SbAsTeSe$_{2}$ (R3m, #160), conduction electrons | r2SCAN + spin-orbit coupling (remark: The undoped crystal's own electrons and holes change the coefficient by 10 μV/K or more up to 10¹⁹ per cm³ at 600 K and up to 10¹⁹ at 900 K, and the second set's often at heavier doping and lower temperature too. Those values hang on the gap, and on giving electrons and holes the same relaxation time. r2SCAN usually makes a gap too narrow. HSE06 gives these bands a gap of 0.32 eV) | highest power factor over relaxation time (with a coefficient of at least 100 microvolt per K, 300 K): 1.7 ×10¹⁰ W/(m K² s)
Na$_{5}$Hf$_{2}$F$_{13}$ (C2/m, #12), conduction electrons | HSE06 + spin-orbit coupling | Seebeck coefficient at 900 K (doping 1e+18 per cm³): -587 μV/K | Seebeck coefficient at 900 K (doping 1e+19 per cm³): -390 μV/K | Seebeck coefficient at 900 K (doping 1e+20 per cm³): -204 μV/K | Seebeck coefficient at 900 K (doping 1e+21 per cm³): -84 μV/K
Ti$_{2}$Mo (I4/mmm, #139) | LDA (VWN) | density of states within about 0.2 eV of the Fermi level: 1.667 states/eV per atom | mean Fermi velocity: 2.541 10⁵ m/s
CaCuSb (P6$_{3}$/mmc, #194), holes | r2SCAN + spin-orbit coupling (remark: The undoped crystal's own electrons and holes change the coefficient by 10 μV/K or more up to 10¹⁹ per cm³ at 300 K, up to 10²⁰ at 600 K and up to 10²⁰ at 900 K, and the second set's often at heavier doping and lower temperature too. Those values, of which some even have their sign reversed, hang on the overlap, and on giving electrons and holes the same relaxation time. r2SCAN can close a real gap. HSE06 gives these bands a gap of 0.11 eV) | highest power factor over relaxation time (300 K): 2.2 ×10¹⁰ W/(m K² s) | highest power factor over relaxation time (600 K): 8.4 ×10¹⁰ W/(m K² s) | highest power factor over relaxation time (900 K): 16 ×10¹⁰ W/(m K² s)
SrB$_{2}$PtO$_{6}$ (R$\bar{3}$, #148), -2.4% (0001) biaxial strain | hybrid DFT (HSE06) | mean electron effective mass: 1.83 electron masses
Ca$_{3}$AlN$_{3}$ (P2$_{1}$/c, #14) | DFT (r2SCAN) | field gradient Vzz (Al): 2.02 ×10²¹ V/m² | field gradient's asymmetry (Al): 0.21 | quadrupole coupling size (Al): 7.18 MHz | highest NQR line (Al): 2.13 MHz
InP/InSb$_{0.1875}$P$_{0.8125}$ interface, coherently strained to (001)-oriented InP | HSE06 + spin-orbit coupling | electron barrier from the first layer into the second: -0.064 eV | hole barrier from the first layer into the second: -0.508 eV | theoretical first layer's gap: 1.384 eV | theoretical second layer's gap: 0.813 eV
hexagonal Mn3Sn (P63/mmc), Au substituting for Sn, 1 in 6 | DFT (PBEsol) | density of states within about 0.4 eV of the Fermi level: 1.306 states/eV per atom | spin polarisation near the Fermi level: 46.00 % | net spin moment of the cell: 23.42 μB | largest spin moment on one atom: 1.595 μB
NdCd(100) (Pm$\bar{3}$m) on top of Ca$_{2}$AsI(0001) (R$\bar{3}$m), lattice match 3 | r2SCAN+rVV10 | shortest distance across: 3.16 Å | interface dipole: -0.733 eV
In0.125Al0.875As0.8125P0.1875/GaAs on GaAs(001) | HSE06 + spin-orbit coupling | electron barrier from the first layer into the second: -0.106 eV | hole barrier from the first layer into the second: -0.515 eV | theoretical first layer's gap: 1.926 eV | theoretical second layer's gap: 1.304 eV
platinum disulfide (PtS$_{2}$) (R$\bar{3}$m, #166), isolated sheet, 3L | TASK | hole mass (harmonic mean over directions): 0.880 m_e
Cu3Au-type HfIr$_{3}$, P = 2 GPa | DFT (PBEsol) | density of states within about 0.2 eV of the Fermi level: 0.688 states/eV per atom | mean Fermi velocity: 5.075 10⁵ m/s
L-Mg$_{2}$NF(110) slab, t$_{film}$ = 7.4 Å | hybrid DFT (HSE06) | mean distance to the nearest neighbour: 1.993 Å | distance between the film's outermost nuclei: 5.740 Å | shortest distance between two atoms: 1.933 Å
TaIr2 (C2/m) | DFT (r2SCAN) | mean interband ε2 from 800 to 2500 nm: 36
ordered SnTe$_{0.25}$S$_{0.75}$ (Pm, #6), conduction electrons | HSE06 + spin-orbit coupling | Seebeck coefficient at 300 K (doping 1e+18 per cm³): -480 μV/K | Seebeck coefficient at 300 K (doping 1e+19 per cm³): -287 μV/K | Seebeck coefficient at 300 K (doping 1e+20 per cm³): -123 μV/K | Seebeck coefficient at 300 K (doping 1e+21 per cm³): -44 μV/K
Zn$_{2}$VN$_{3}$ (Cmc2$_{1}$, #36), point defect $\mathrm{Ho_{Zn}}$, Δμ from equilibrium with the host's decomposition products | r2SCAN with HSE06 band edges (remark: further charges may be stable) | formation energy with Fermi level at valence band top (charge +1): -1.06 eV | formation energy with Fermi level at valence band top (charge 0): 1.25 eV
silver selenide (Ag$_{2}$Se) (Pnma, #62) | DFT (r2SCAN) | bulk modulus: 63 GPa
K$_{4}$H$_{3}$F (Pm$\bar{3}$m, #221) | DFT (r2SCAN) | formation energy: -0.94 eV per atom
La$_{2}$Sn (Pnma, #62) | DFT (r2SCAN) | interband ε2 (0.5 eV): 61 | interband ε2 (0.75 eV): 42 | interband ε2 (1 eV): 30 | interband ε2 (1.25 eV): 24 | interband ε2 (1.5 eV): 27 | interband ε2 (2 eV): 20
Dy3Ni13B2 (P6/mmm) | DFT (r2SCAN) (remark: without LO-TO splitting) | highest zone-center phonon frequency: 638 cm⁻¹
Ta2PdSi2 (Immm), on the lattice of Zr2PdSi2 | DFT (r2SCAN) (remark: without LO-TO splitting) | highest zone-center phonon frequency: 430 cm⁻¹
BiScTe$_{3}$ (R3m, #160), point defect $\mathrm{Sn_{Bi}}$ | hybrid DFT (HSE06) | transition level above valence band (0/-1): 0.00 eV | transition level below conduction band (0/-1): 1.29 eV
K$_{2}$Ca$_{2}$IrO$_{6}$ (C2/m, #12) | DFT (r2SCAN) | sizes of spin moments (with spin-orbit coupling, Ir): 1.14 μB | sizes of spin moments (with spin-orbit coupling, O): 0.17 μB
Cs$_{2}$PtI$_{4}$ (I4/mmm, #139) | r2SCAN+rVV10 | field gradient Vzz (Cs): -3.12 ×10²¹ V/m² | field gradient's asymmetry (Cs): 0.00 | quadrupole coupling size (Cs): 0.259 MHz | highest NQR line (Cs): 0.056 MHz | field gradient Vzz (I): 58.8 ×10²¹ V/m² | field gradient's asymmetry (I): 0.21
Ce$_{3}$PrPm$_{2}$N$_{6}$ (C2/m, #12) | DFT (r2SCAN) | resistivity times mean free path along worst axis: 39.8 ×10⁻¹⁶ Ω m²
Na$_{2}$GeSe$_{3}$ (P2$_{1}$/c, #14) | r2SCAN+rVV10 | electron mass (at 2° from the normal to the bc plane): 0.36 m_e | electron mass (along b): 0.48 m_e | electron mass (at 2° from c): 0.61 m_e
monoclinic dicopper tin trisulfide | DFT (r2SCAN) | states at the Fermi level per eV per atom of its element (Cu 3d): 0.008 | states at the Fermi level per eV per atom of its element (Sn 5s): 0.00 | states at the Fermi level per eV per atom of its element (Sn 5p): 0.001 | states at the Fermi level per eV per atom of its element (S 3p): 0.005
magnesium molybdate (MgMoO$_{4}$) (I4$_{1}$/amd, #141) | DFT (r2SCAN) | r2SCAN gap without the coupling: 4.12 eV [experiment: MgMoO4 (C2/m): optical gap 4.97 eV (the energy at which the edge's Urbach tails converge, from 100 to 500 K, by optical absorption, on a single crystal)]
BaCeAg2Cl8 (P-1) | r2SCAN+rVV10 | formation energy: -1.88 eV per atom
Ge$_{24}$Se$_{54}$Te$_{22}$ glass | r2SCAN with HSE06's shift (remark: a learned potential made the glass; this method failed a lab check: Tauc gap, between like materials) | theoretical Tauc gap: 1.29 eV
SrZn2As2 (P-3m1), holes | r2SCAN + spin-orbit coupling (remark: The undoped crystal's own electrons and holes change the coefficient by 10 μV/K or more up to 10¹⁹ per cm³ at 900 K, and the second set's often at heavier doping and lower temperature too. Those values hang on the gap, and on giving electrons and holes the same relaxation time. r2SCAN usually makes a gap too narrow. HSE06 gives these bands a gap of 1.05 eV) | Seebeck coefficient at 600 K (doping 1e+18 per cm³): 490 μV/K | Seebeck coefficient at 600 K (doping 1e+19 per cm³): 307 μV/K | Seebeck coefficient at 600 K (doping 1e+20 per cm³): 146 μV/K | Seebeck coefficient at 600 K (doping 1e+21 per cm³): 58 μV/K
Ag$_{2}$In$_{2}$SiS$_{6}$ (Cc, #9) | r2SCAN + spin-orbit coupling | undoped Seebeck coefficient (900 K): -704 μV/K